Calculated properties

orthorhombic AlLaCa3As4 [Pcca, orthorhombic] / r²SCAN / formation energy per atom -1.37 eV/atom
Ga2SnGeS6 [Fdd2] / r²SCAN+D3 / formation energy per atom -0.59 eV/atom
tetragonal TaTiHf2N [P4/mmm, tetragonal] / HSE / formation energy per atom -0.74 eV/atom
monoclinic NbTiYO6 [P21/c, monoclinic] / r²SCAN / formation energy per atom -3.41 eV/atom
rhombohedral MoTa4Se9S [R3m, rhombohedral] / r²SCAN+rVV10 / formation energy per atom -0.92 eV/atom
cubic La2CaO4 [Fd-3m, cubic] / MS0 / formation energy per atom -3.37 eV/atom
rhombohedral MgCaS2 [R-3m, rhombohedral] / LDA (remark: doubtful: it includes the strain energy of another functional's geometry) / formation energy per atom -1.95 eV/atom
RuSi2 [Cmce] / GGA-PBEsol / formation energy per atom -0.61 eV/atom [experiment: RuSi2 (phase not stated): formation enthalpy = -16 kcal/mol (298 K)]
cubic InMnNi2 [Fm-3m, cubic] / r²SCAN / formation energy per atom -0.21 eV/atom [experiment: formation enthalpy = -97.99 kJ/mol (298 K, direct reaction calorimetry)]
rhombohedral In5N2PAs2 [R3m, rhombohedral] / MS0 (remark: doubtful: it includes the strain energy of another functional's geometry) / formation energy per atom 0.08 eV/atom
CsLiHfSe3 [Cmcm] / r²SCAN+rVV10 / formation energy per atom -1.58 eV/atom
orthorhombic Zr3NbC2N2 [Cmmm, orthorhombic] / HSE / formation energy per atom -1.36 eV/atom
rhombohedral BiInTe2 [R3m, rhombohedral] / vdW-DF2 / formation energy per atom -0.31 eV/atom
tetragonal MnRb3H5 [I4/mcm, tetragonal] / r²SCAN / formation energy per atom -0.24 eV/atom
tetragonal AlNi6Cr [P4/mmm, tetragonal] / r²SCAN / formation energy per atom -0.20 eV/atom
cubic PdAgRb2F6 [Fm-3m, cubic] / r²SCAN / formation energy per atom -2.13 eV/atom
CsCoScF6 [C2/m] / r²SCAN+U / formation energy per atom -3.40 eV/atom
beta-berlinite (AlPO4) / GGA-PBEsol / formation energy per atom -2.72 eV/atom [experiment: AlPO4 (phase not stated): formation enthalpy = -1733.8 kJ/mol, or -2.9949 eV/atom (single crystal, 298 K)]
ZrCu12 [I4/mmm] / r²SCAN / formation energy per atom -0.01 eV/atom
orthorhombic AuAgRb2Cl5F [Fmm2, orthorhombic] / PET-MAD-S 1.6+D3(BJ) (machine-learned potential) / formation energy per atom -1.43 eV/atom
cubic Sn3As4 [P-43m, cubic] / HSE (remark: doubtful: it includes the strain energy of another functional's geometry) / formation energy per atom -0.06 eV/atom
LiBa3Re2O9 [P-3m1] / r²SCAN / formation energy per atom -2.50 eV/atom
MoRh2Cu [Pmmn] / r²SCAN / formation energy per atom -0.15 eV/atom
TiMnO3-II / r²SCAN+U+rVV10 / formation energy per atom -2.81 eV/atom [experiment: TiMnO3 (R-3): formation enthalpy = -1359 kJ/mol (298 K, Kubaschewski's thermochemical tables)]
orthorhombic Mn23B2C4 [Imm2, orthorhombic] / r²SCAN / formation energy per atom -0.04 eV/atom
monoclinic SnCu2S3 / r²SCANh / formation energy per atom -0.45 eV/atom [experiment: formation enthalpy = -264 kJ/mol (from its formation enthalpy from sulphides)]
tetragonal AlPt [P4/nmm, tetragonal] / r²SCAN / formation energy per atom -1.03 eV/atom [experiment: AlPt (P213): formation enthalpy = -199.9 kJ/mol (quoted from the de Boer and Pretorius compilations)]
tetragonal Au2Cu9Ge [P4/mmm, tetragonal] / r²SCAN / formation energy per atom -0.01 eV/atom
rhombohedral PbIn6 [R-3, rhombohedral] / r²SCAN / formation energy per atom 0.01 eV/atom
hexagonal CuCa3AsSe2 [P63/mmc, hexagonal] / r²SCAN+rVV10 / formation energy per atom -1.74 eV/atom
rhombohedral ordered BaTe0.5Se0.375S0.125 [R-3m, rhombohedral] / r²SCAN+rVV10 / formation energy per atom -2.24 eV/atom
monoclinic PdHg2Rb2Cl8 [C2/m, monoclinic] / r²SCAN+rVV10 / formation energy per atom -1.32 eV/atom